KBa4Bi3O [I4/mcm] was studied in r2SCAN+rVV10, where its heat of formation equals -1.49 eV atom⁻¹.

Within DFT (PBEsol), strontium metatantalate [P4/mmm, #123] is found to have a calculated density of 7.38 g/cm^3.

Experiment gives AgAlO2 (3-layer polytype, R-3m) a highest zone-centre phonon of 711 cm⁻¹ (powder, Raman). AgAlO2 [P63/mmc] was studied in DFT (PBEsol) (remark: without LO-TO splitting), where its top zone-centre optical mode equals 782 cm⁻¹.

LaEuO<sub>3</sub> [P3m1, #156] was studied in r2SCAN meta-GGA (remark: the magnetic order is undecided), where its net magnetic moment μ equals 1.20 μB per atom.